Simulation summary

crystal  symmetry  functional  result  expt.
Mg2Mn3AlS8  C2/m  r2SCAN  convex hull distance ΔE_hull 53 meV per atom; cohesive energy of the solid 4.03 eV atom⁻¹; electronic density of states at the Fermi level N(E_F) 0.20 per eV per atom; bare linear specific-heat coefficient γ_b 6.6 mJ/(mol K²); density 3.07 g/cc  -
monoclinic Sr-Ni-Zn compound Sr₃Ni₄Zn₂  C2/m, No. 12  r2SCAN  convex hull distance ΔE_hull 33 meV per atom; cohesive energy of the solid 3.11 eV atom⁻¹; electronic density of states at the Fermi level N(E_F) 0.51 per eV per atom; bare linear specific-heat coefficient γ_b 10.80 mJ/(mol K²); density 5.65 g/cc  -
hexagonal Hf₄SnAsN₂  P-6m2, No. 187  r2SCAN  convex hull distance ΔE_hull 118 meV per atom; cohesive energy of the solid 6.38 eV atom⁻¹; electronic density of states at the Fermi level N(E_F) 0.27 per eV per atom; bare linear specific-heat coefficient γ_b 5.04 mJ/(mol K²); density 12.15 g/cc; formation energy with SOC -1.239 eV atom⁻¹  -
cubic Zr-Mo-Rh compound Zr₂MoRh  Fm-3m, No. 225  r2SCAN  convex hull distance ΔE_hull 40 meV per atom; cohesive energy of the solid 6.06 eV atom⁻¹; electronic density of states at the Fermi level N(E_F) 0.74 per eV per atom; bare linear specific-heat coefficient γ_b 7.04 mJ/(mol K²); density 8.86 g/cc  -
triclinic Fe-Co compound Fe₂Co₅  P-1, No. 2  r2SCAN  convex hull distance ΔE_hull 48 meV per atom; cohesive energy of the solid 4.79 eV atom⁻¹; electronic density of states at the Fermi level N(E_F) 0.77 per eV per atom; bare linear specific-heat coefficient γ_b 12.74 mJ/(mol K²); density 8.61 g/cc  -
tetragonal Sc₂Pt₃CuSi₄ (scandium platinum copper silicide)  P-4m2, No. 115  r2SCAN  convex hull distance ΔE_hull 2 meV per atom; cohesive energy of the solid 5.69 eV atom⁻¹; electronic density of states at the Fermi level N(E_F) 0.44 per eV per atom; bare linear specific-heat coefficient γ_b 10.3 mJ/(mol K²); density 8.91 g/cc; formation energy with SOC -0.917 eV atom⁻¹  -
tetragonal Sr-Sc-Mg-Sn compound Sr₂ScMg₃Sn₄  P-4m2, No. 115  r2SCAN  convex hull distance ΔE_hull 63 meV per atom; cohesive energy of the solid 3.11 eV atom⁻¹; electronic density of states at the Fermi level N(E_F) 0.30 per eV per atom; bare linear specific-heat coefficient γ_b 7.0 mJ/(mol K²); density 4.48 g/cc; formation energy with SOC -0.535 eV atom⁻¹  -
trigonal BaYZn₂Ge₂ (barium yttrium zinc germanide)  P-3m1, No. 164  r2SCAN  convex hull distance ΔE_hull 27 meV per atom; cohesive energy of the solid 3.47 eV atom⁻¹; electronic density of states at the Fermi level N(E_F) 0.61 per eV per atom; bare linear specific-heat coefficient γ_b 8.64 mJ/(mol K²); density 5.88 g/cc  -
trigonal Sr₃RhTi₂O₉ (strontium rhodium titanium oxide)  P-3m1, No. 164  r2SCAN  convex hull distance ΔE_hull 0.0 meV per atom; cohesive energy of the solid 5.98 eV atom⁻¹; electronic density of states at the Fermi level N(E_F) 0.27 per eV per atom; bare linear specific-heat coefficient γ_b 9.6 mJ/(mol K²); density 5.61 g/cc  -
LiMgPdSn-type TiFeCoSn  -  r2SCAN  convex hull distance ΔE_hull 57 meV per atom; cohesive energy of the solid 4.57 eV atom⁻¹; electronic density of states at the Fermi level N(E_F) 0.32 per eV per atom; bare linear specific-heat coefficient γ_b 3.00 mJ/(mol K²); density 8.32 g/cc; formation energy with SOC -0.239 eV atom⁻¹  -
Ca2Pd6Si  R-3m  r2SCAN  convex hull distance ΔE_hull 0.0 meV per atom; cohesive energy of the solid 4.49 eV atom⁻¹; electronic density of states at the Fermi level N(E_F) 0.20 per eV per atom; bare linear specific-heat coefficient γ_b 4.32 mJ/(mol K²); density 7.89 g/cc  -
orthorhombic Sr-Mg-Ir compound SrMg₂Ir  Cmcm, No. 63  r2SCAN  convex hull distance ΔE_hull 0.0 meV per atom; cohesive energy of the solid 3.41 eV atom⁻¹; electronic density of states at the Fermi level N(E_F) 0.48 per eV per atom; bare linear specific-heat coefficient γ_b 4.52 mJ/(mol K²); density 5.64 g/cc; formation energy with SOC -0.303 eV atom⁻¹  -
orthorhombic La-Ag-In compound La₃Ag₄In₄  Immm, No. 71  r2SCAN  convex hull distance ΔE_hull 74 meV per atom; cohesive energy of the solid 3.41 eV atom⁻¹; electronic density of states at the Fermi level N(E_F) 0.67 per eV per atom; bare linear specific-heat coefficient γ_b 17.3 mJ/(mol K²); density 7.80 g/cc  -
hexagonal Y-Ag-In compound Y₃AgIn₅  P-62m, No. 189  r2SCAN  convex hull distance ΔE_hull 10 meV per atom; cohesive energy of the solid 3.59 eV atom⁻¹; electronic density of states at the Fermi level N(E_F) 0.45 per eV per atom; bare linear specific-heat coefficient γ_b 9.54 mJ/(mol K²); density 7.09 g/cc  -
orthorhombic Yb-Ni compound YbNi  Pnma, No. 62  r2SCAN  convex hull distance ΔE_hull 4 meV per atom; cohesive energy of the solid 3.60 eV atom⁻¹; electronic density of states at the Fermi level N(E_F) 2.07 per eV per atom; bare linear specific-heat coefficient γ_b 9.76 mJ/(mol K²); density 9.78 g/cc; formation energy with SOC -0.300 eV atom⁻¹  formation enthalpy = -56 kJ/mol (direct reaction calorimetry)
Hf4C2BiS  P-6m2  r2SCAN  convex hull distance ΔE_hull 17 meV per atom; cohesive energy of the solid 6.81 eV atom⁻¹; electronic density of states at the Fermi level N(E_F) 0.28 per eV per atom; bare linear specific-heat coefficient γ_b 5.36 mJ/(mol K²); density 12.33 g/cc; formation energy with SOC -1.063 eV atom⁻¹  -